Values from experiment

[measured] Fe2O3 (hematite, corundum type, R-3c, hexagonal axes, 30 atoms per cell): cell volume V = 300.4 Å³, or 10.01 Å³ per atom
[measured] SmMnO3 (Pnma, Z = 4, diffraction): cell volume V = 234.5 Å³, or 11.73 Å³ per atom
[measured] Al5C3N (E9_4, P63mc, 18 atoms per cell): cell volume V = 200.8 Å³, or 11.15 Å³ per atom
[measured] GeTe (rhombohedral, R3m, hexagonal axes, Z = 3): cell volume V = 160.5 Å³, or 26.76 Å³ per atom
[measured] LiCaSi2 (Pnma, 16 atoms per cell, diffraction): cell volume V = 324.2 Å³, or 20.26 Å³ per atom
[measured] EuZn (CsCl type, Pm-3m, Z = 1, 298 K): cell volume V = 55.22 Å³, or 27.61 Å³ per atom
[measured] CuTlS2 (chalcopyrite, I-42d, Z = 4, 298 K): cell volume V = 347.5 Å³, or 21.72 Å³ per atom
[measured] K6MnTe4 (P63mc, Z = 2, diffraction): cell volume V = 864.7 Å³, or 39.30 Å³ per atom
[measured] TiCo2Sn (Fm-3m, Z = 4, diffraction): cell volume V = 224.3 Å³, or 14.02 Å³ per atom
[measured] ZnH14C4S2N2O6 (C2/c, Z = 4, 296 K, diffraction): cell volume V = 1150 Å³, or 9.91 Å³ per atom
[measured] YCu2Ge2 (CeAl2Ga2 type, I4/mmm, 10 atoms per cell): cell volume V = 167.7 Å³, or 16.77 Å³ per atom
[measured] Rb2PbO3 (Cmc21, Z = 4, diffraction): cell volume V = 488.2 Å³, or 20.34 Å³ per atom
[measured] SnSe (Pnma, Z = 4): cell volume V = 213.2 Å³, or 26.65 Å³ per atom
[measured] CeSn3 (cubic, Pm-3m, Z = 1): cell volume V = 105.2 Å³, or 26.29 Å³ per atom
[measured] B10H14S (P212121, 100 atoms per cell, 150 K, diffraction): cell volume V = 989.3 Å³, or 9.89 Å³ per atom
[measured] Lu5Ir2 (C2/c, 28 atoms per cell, diffraction): cell volume V = 664 Å³, or 23.72 Å³ per atom